{"formula": "Y2AuGa3", "sg": "P3m1", "xc": "r²SCAN", "net magnetic moment μ [μ_B/atom]": 0.00}
{"formula": "KGdO2", "sg": "R-3m", "xc": "r²SCAN", "Gd quadrupolar coupling magnitude [MHz]": 543, "position of the highest-frequency peak in the gadolinium NQR spectrum [MHz]": 272, "electric field gradient V_zz at O [×10²¹ V/m²]": 0.41, "asymmetry parameter of the electric field gradient at O": 0.03, "O quadrupolar coupling magnitude [MHz]": 0.252, "position of the highest-frequency peak in the oxygen NQR spectrum [MHz]": 0.076}
{"formula": "La3YO6", "sg": "Ia-3", "case": "electrons", "xc": "HSE06 + spin-orbit coupling", "peak relaxation-time-normalized power factor at 300 K [×10¹⁰ W/(m K² s)]": 3.2, "peak relaxation-time-normalized power factor at 600 K [×10¹⁰ W/(m K² s)]": 8.4, "peak relaxation-time-normalized power factor at 900 K [×10¹⁰ W/(m K² s)]": 14}
{"formula": "Mg2Tl", "sg": "P-62m, no. 189", "xc": "r²SCAN", "T_c assuming an effective Coulomb repulsion μ* of 0.10 [K]": 1.3, "T_c assuming an effective Coulomb repulsion μ* of 0.16 [K]": 0.43}
{"formula": "Ba3SiI2", "sg": "Fddd", "case": "(010) surface, ending in Ba over BaSiI2, from the bulk band edges", "xc": "HSE", "surface electron affinity χ [eV]": 2.11}
{"formula": "rubidium germanium bromide", "sg": "Pna21, no. 33", "xc": "r2SCAN+rVV10 and r2SCAN", "electron Fröhlich coupling constant": 2.80, "electron polaron binding energy E_p [meV]": 58, "hole Fröhlich parameter α_h": 2.09, "hole polaron binding energy [meV]": 43, "hole polaron effective mass [m_e]": 0.47, "mean energy of the longitudinal polar phonons [meV]": 20}
{"formula": "NbRu2Zn", "sg": "Fm-3m", "case": "99Ru Mössbauer spectrum", "xc": "r²SCAN", "isomer shift (IS) at the Ru site relative to Ru metal [mm/s]": -0.27, "Ru Mössbauer quadrupole coupling constant e²qQ [mm/s]": 0.00}
{"formula": "In2Ir", "sg": "I4/mcm, no. 140", "case": "(101) facet, slab thickness = 10.7 Å", "xc": "HSE", "calculated band gap [eV]": 0.00}
{"formula": "Hg4STe3", "sg": "R3m, no. 160", "xc": "PET-OMAD-S (machine-learned potential)", "B_0 [GPa]": 43}
{"formula": "CaSnZn", "sg": "P63mc, no. 186", "case": "under an applied pressure of 1 GPa", "xc": "LDA", "volume per atom [Å^3/atom]": 21.5, "experiment": "CaSnZn (P63mc) at ambient pressure: volume = 23.86 Å³/atom (diffraction)"}
{"formula": "C20H20N2O8Zn", "sg": "P-1", "xc": "r2SCAN+rVV10", "average QTAIM atomic volume of N [Å³]": 13.4, "average QTAIM atomic volume of H [Å³]": 5.0, "average QTAIM atomic volume of Zn [Å³]": 9.0, "average QTAIM atomic volume of C [Å³]": 9.3, "average QTAIM atomic volume of O [Å³]": 15.3}
{"formula": "RbSe8Tl2U3", "sg": "Cm, no. 8", "xc": "r2SCAN+rVV10", "U–Se nearest-neighbor distance [Å]": 2.77, "Tl–Se nearest-neighbor distance [Å]": 3.04, "Rb–Se nearest-neighbor distance [Å]": 3.25}
{"formula": "RbLiSm2S4", "sg": "Cmcm", "xc": "r2SCAN+rVV10 shifted to the HSE06 gap", "real part of the refractive index for E ∥ a at 589 nm": 2.41, "real part of the refractive index for E ∥ b at 589 nm": 2.34, "n_c(589 nm)": 2.37}
{"formula": "Ti3Te4", "sg": "C2/m", "xc": "r2SCAN+rVV10", "Ti 3d contribution to N(E_F) in states per eV per Ti atom": 1.07, "Te 5s contribution to N(E_F) in states per eV per Te atom": 0.004, "Te 5p contribution to N(E_F) in states per eV per Te atom": 0.095}
{"formula": "SrBe3O4", "sg": "P-62c", "case": "(10-10) surface", "xc": "r²SCAN", "E_surf [J/m2]": 1.29}
{"formula": "perovskite holmium cobaltite", "case": "lattice parameters and atomic positions from r2SCAN+U", "xc": "HSE", "remark": "4f levels left out", "calculated minimum direct band gap [eV]": 3.21}